How well do first-principles methods describe anhydrite (CaSO4) (Cmcm)?

### Formation energy
| source | value | notes |
|---|---|---|
| HSE06 | -2.294 eV/atom | calculated |
| SevenNet-l3i5 (machine-learned potential) | -2.204 eV/atom | calculated |
| MACE-MPA-0 (machine-learned potential) | -2.382 eV/atom | calculated |
| SevenNet-0 (machine-learned potential) | -2.243 eV/atom | calculated |
| PBE | -2.126 eV/atom | calculated |
| r2SCAN+D3(BJ)-ATM | -2.448 eV/atom | calculated |
| HSEsol | -2.394 eV/atom | calculated |
| r2SCAN0 | -2.44 eV/atom | calculated |
| PBEsol | -2.31 eV/atom | calculated |
| LDA | -2.537 eV/atom | calculated |
| r2SCAN+rVV10 | -2.446 eV/atom | calculated |
| r2SCAN | -2.392 eV/atom | calculated |
| experiment | -1434.1 kJ/mol, or -2.4772 eV/atom | formation enthalpy, orthorhombic, 298 K |
| experiment | -1434.1 kJ/mol, or -2.4773 eV/atom | formation enthalpy, insoluble form, 298 K |

### Lattice thermal conductivity at 300 K
| source | value | notes |
|---|---|---|
| PBEsol | 4.907 W/(m K) | calculated |
| Boltzmann equation in r2SCAN+rVV10 | 5.97 W/(m K) | calculated |
| r2SCAN | 5.806 W/(m K) | calculated |
| PET-OMat-S (machine-learned potential) | 4.537 W/(m K) | calculated |
| PET-MAD-S 1.6 (machine-learned potential) | 4.765 W/(m K) | calculated |
| experiment | 4.76 W/(m K) | thermal conductivity, anhydrite, polycrystal, 298 K, average over crystal orientations |
| experiment | 5.6 W/(m K) | thermal conductivity, anhydrite, 298 K, k11 tensor component |
| experiment | 5.2 W/(m K) | thermal conductivity, 273 K |
| experiment | 5.4 W/(m K) | thermal conductivity, anhydrite, 293 K |

### Shear modulus
| source | value | notes |
|---|---|---|
| r2SCAN | 34 GPa | calculated |
| r2SCAN+rVV10 | 34 GPa | calculated |
| PBEsol | 32.07 GPa | calculated |
| experiment | 29.3 GPa | 295 K, Voigt-Reuss-Hill average of measured elastic constants |
| experiment | 29.1 GPa | anhydrite, isotropic polycrystal average |
| experiment | 34 GPa | anhydrite |

### Transverse speed of sound
| source | value | notes |
|---|---|---|
| r2SCAN | 3.37 km/s | calculated |
| PBEsol | 3.277 km/s | calculated |
| experiment | 3.4 km/s | anhydrite |
| experiment | 3.37 km/s | anhydrite, isotropic polycrystalline average |
| experiment | 3.47 km/s | anhydrite, polycrystal, pore-free evaporite rock, mean value |
| experiment | 3.13 km/s | anhydrite |

### Cohesive energy
| source | value | notes |
|---|---|---|
| r2SCAN+rVV10 | 5.23 eV/atom | calculated |
| r2SCAN | 5.13 eV/atom | calculated |
| experiment | 2887.8 kJ/mol, or 4.9883 eV per atom | 298 K, enthalpy of atomisation at 298.15 K |

### Static dielectric constant
| source | value | notes |
|---|---|---|
| PBEsol | 7.125 | calculated |
| r2SCAN | 6.64 | calculated |
| experiment | 6.3 | anhydrite |

### Volume
| source | value | notes |
|---|---|---|
| MACE-MPA-0 (machine-learned potential) | 13.19 Å³/atom | calculated |
| r2SCAN+rVV10 | 12.49 Å³/atom | calculated |
| PET-OMAD-S (machine-learned potential) | 12.63 Å³/atom | calculated |
| r2SCAN+D3(BJ)-ATM | 12.55 Å³/atom | calculated |
| HSEsol | 12.46 Å³/atom | calculated |
| PBEsol | 12.64 Å³/atom | calculated |
| r2SCAN | 12.69 Å³/atom | calculated |
| AFQMC on the volume (with the RPA's size correction) | 12.64 Å³/atom | calculated |
| PET-MAD-S 1.6 (machine-learned potential) | 12.69 Å³/atom | calculated |
| HSE06 | 12.91 Å³/atom | calculated |
| LDA | 12.2 Å³/atom | calculated |
| PET-OMat-S (machine-learned potential) | 13.22 Å³/atom | calculated |
| SevenNet-0 (machine-learned potential) | 13.21 Å³/atom | calculated |
| PBE | 13.45 Å³/atom | calculated |
| experiment | 12.76 Å³/atom | diffraction |
| experiment | 12.73 Å³/atom | diffraction |

### Density
| source | value | notes |
|---|---|---|
| HSE06 | 2.92 g/cm³ | calculated |
| r2SCAN | 2.97 g/cm³ | calculated |
| HSEsol | 3.02 g/cm³ | calculated |
| r2SCAN+rVV10 | 3.02 g/cm³ | calculated |
| PBEsol | 2.986 g/cm³ | calculated |
| r2SCAN0 | 3 g/cm³ | calculated |
| experiment | 3 g/cm³ | 298 K |
| experiment | 2.96 g/cm³ | CaSO4 II (anhydrite) |
| experiment | 2.9 g/cm³ | anhydrite, specific gravity |
| experiment | 2.98 g/cm³ | anhydrite, specific gravity |

### Thermal expansion at 300 K
| source | value | notes |
|---|---|---|
| PBEsol | 12.8 10⁻⁶/K | calculated |
| experiment | 12.3 10⁻⁶/K | 295 K, high-temperature X-ray powder diffraction |
| experiment | 16 10⁻⁶/K | 293 to 873 K |

### Heat capacity at 300 K
| source | value | notes |
|---|---|---|
| PBEsol | 101.7 J/(K mol CaSO4) | calculated |
| experiment | 99.6 J/(mol K) | heat capacity, anhydrous, 298 K |
| experiment | 23.82 cal/(mol K) | heat capacity, anhydrite, 298 K, insoluble form |
| experiment | 100 J/(mol K) | heat capacity, 298 K |